Simulation summary

formula, space group, system, method, remark, result, experiment
PuMnAgO6, "P-31c, No. 163", -, DFT-r2SCAN, -, theoretical band gap 0.32 eV, -
Rh3W2B5, "Imm2, No. 44", -, DFT-r2SCAN, -, bulk modulus B0 285 GPa, -
Sn2ZnO5, "Cmcm, No. 63", "(110)-oriented surface, 2 O termination above O", DFT-r2SCAN, -, occupied surface-state energy referenced to the valence band top 0.12 eV; average surface stress (fxx + fyy)/2 (positive in tension) 1.1 N/m, -
GaIrSr2, "R3m, No. 160", -, r2SCAN+rVV10, -, "resistivity × MFP, worst axis 27.8 ×10⁻¹⁶ Ω m²", -
Cu2ThP2, "P-3m1, No. 164", T = 600 K, DFT-r2SCAN, -, lattice thermal conductivity κL in the a direction 4.0 W/(m·K); lattice thermal conductivity κl in the b direction 4.0 W/(m·K); κph ∥ c 2.1 W/(m·K), -
TcPuB2, "Pnma, No. 62", -, DFT-r2SCAN, -, largest sphere-integrated spin magnetisation 4.22 Bohr magnetons; min E(other magnetic orders) − min E(altermagnetic orders) -86 meV per magnetic atom, -
LiO(0001) grown on Li2O(111), -, -, r2SCAN+rVV10, -, work of separation per unit area 1.11 J m⁻²; minimum distance across the interface d_min 1.85 angstrom; interface dipole Δ -0.666 eV, -
double perovskite ReLa2LiO6, -, -, DFT-r2SCAN, -, me* (3° from c*) 7.7 m_e; effective mass of electrons along the crystallographic b axis 11 m_e; electron mass 3° off the a-axis 15 m_e, -
MgSr2RaSi2O8, "P-3m1, No. 164", -, DFT-r2SCAN, -, valence-band separation Ev1 − Ev2 0.12 eV, -
Na2ZnTi3O8, R3m, -, DFT-r2SCAN, -, E_hull 56 meV per atom; cohesive energy Ec 5.66 eV atom⁻¹; density 3.69 g/cm^3, -
PtCoW2, "I4/mmm, No. 139", "(100)-oriented surface, d_slab = 9.4 Å", HSE03+SOC, doubtful: it includes the strain energy of another functional's geometry, surface formation energy 3.39 J m⁻², -
PtRhMoNb, "Pmmm, No. 47", -, DFT-r2SCAN, -, Bader volume averaged over Nb sites 12.5 Å3; Bader volume averaged over Mo sites 14.1 Å3; Bader volume averaged over Rh sites 16.0 Å3; Bader volume averaged over Pt sites 18.6 Å3, -
rhombohedral elemental sulfur, "R-3, No. 148", -, DSH, -, theoretical band gap 4.25 eV, "S (orthorhombic, Fddd): band gap = 2.6 eV"
Pd2Te, "Pnma, No. 62", -, DFT-r2SCAN, "metallic, and in good metals electrons carry most of the heat", Pugh's ratio B/G 6.38; longitudinal elastic wave velocity (vl) 3.68 km/s; vt 1.32 km/s; average elastic wave velocity vm 1.50 km/s; Debye temperature θD 168 K; minimum lattice thermal conductivity κ_min 0.49 W/(m·K), -
ZnAs2(100)/BiI3(01-12) heterointerface, -, -, r2SCAN+rVV10 with HSE06 band edges, -, ΔEv (ZnAs2 relative to BiI3) 1.68 eV, -
MnSrCs2I2Br4, "I4/mmm, No. 139", -, DFT-HSE06, -, theoretical band gap 4.44 eV, -
Pd5MgSc2, "Pbam, No. 55", -, DFT-r2SCAN, -, 3d-projected local density of states at the Fermi level per eV per scandium atom 0.21; 4d-projected local density of states at the Fermi level per eV per palladium atom 0.069, -
InZr5Sb2, "I4/mcm, No. 140", -, DFT-r2SCAN, -, 4d-projected local density of states at the Fermi level per eV per zirconium atom 0.76; 5s-projected local density of states at the Fermi level per eV per indium atom 0.006; 5p-projected local density of states at the Fermi level per eV per indium atom 0.14; 5s-projected local density of states at the Fermi level per eV per antimony atom 0.009; 5p-projected local density of states at the Fermi level per eV per antimony atom 0.073, -
Zn2RbBO3Cl2, "R32, No. 155", -, HSE06+BSE, -, binding energy of the lowest Q = 0 exciton 1.087 eV; EX (lowest bright state) 4.907 eV; refractive index at 589 nm including excitonic effects 1.674, -
xenotime terbium(III) phosphate, -, -, RPBE, -, formation energy -2.83 eV atom⁻¹, "formation enthalpy = -1969 kJ/mol (powder, 298.15 K, oxide-melt solution calorimetry)"
BaScF5, Immm, -, DFT-r2SCAN, has imaginary modes, minimum phonon frequency (negative if imaginary) -58 1/cm; frequency of the highest phonon mode 633 1/cm; highest long-wavelength LO phonon frequency ωLO 633 1/cm, -
In2Cu5Ni, "P4/mmm, No. 123", -, DFT-r2SCAN, -, shear modulus of elasticity 30.0 GPa; modulus of elasticity 83.9 GPa; Poisson's ratio 0.40; density 9.26 g/cm^3; K 135 GPa; elastic anisotropy index Aᵁ 7.9, -
anti-CdI2-type dititanium monoxide, -, under +4.5% shear between [0001] and [1-100], DFT-PBEsol, -, N(E) within ~0.2 eV of EF 0.376 states/eV per atom; mean Fermi speed 3.628 10⁵ m/s; ΔE vs. the undeformed cell 7.903 meV per atom; shear stress σs 4.484 GPa, -
CaCr6Ge6, Amm2, -, DFT-r2SCAN, -, Bader volume averaged over Ca sites 12.6 Å3; Bader volume averaged over Cr sites 12.4 Å3; Bader volume averaged over Ge sites 20.2 Å3, -
Ba3Hf2O7, I4/mmm, at 300 K, DFT-r2SCAN, -, ω at 50% κph accumulation 61 1/cm; ω at 90% κph accumulation 297 1/cm, -
GaAuS2, "P42/m, No. 84", -, MACE-MPA-0 (machine-learned potential), -, wavenumber of the lowest-lying optical phonon at the Brillouin zone centre (negative if imaginary) 50.43 1/cm, -
InAlAsSb, P4/mmm, -, PET-MAD-S 1.6 (machine-learned potential), -, elastic constant C44 15.54 GPa; Poisson's ratio (Voigt–Reuss–Hill average) 0.309; longitudinal acoustic velocity (polycrystalline average) 4.063 km/s; transverse elastic wave velocity in the polycrystal 2.137 km/s; elastic Debye temperature θD 248.7 K, -
Hf3GeO8, "P-43m, No. 215", -, DFT-r2SCAN, signs depend on the cell's orientation, electronic term of the EO tensor element r41 0.53 pm/V, -
Gd2CaO4, "Fd-3m, No. 227", -, DFT-r2SCAN, -, formation energy -3.50 eV atom⁻¹, -
C13H21BrN2O, "P-1, No. 2", -, r2SCAN+rVV10 shifted to the HSE06 gap, -, "E_onset (direct absorption, α = 1/μm) 4.67 eV; theoretical optical absorption onset relative to Eg 0.03 eV; E_onset (direct absorption, α = 10/μm) 4.71 eV; α_direct at λ = 589 nm 0.00 per μm; limiting efficiency of a 0.5-micrometre-thick solar cell based on the direct absorption spectrum 0.0 %", -
In2Y2BN5, "R-3m, No. 166", -, PET-OMAD-S (machine-learned potential), -, wavenumber of the lowest-lying optical phonon at the Brillouin zone centre (negative if imaginary) -496.8 1/cm, -
Ag3K3As2, "R-3m, No. 166", -, r2SCAN+rVV10, -, mean onsite force constant of the potassium atoms 28 N/m; mean onsite force constant of the silver atoms 82 N/m; mean onsite force constant of the arsenic atoms 104 N/m, -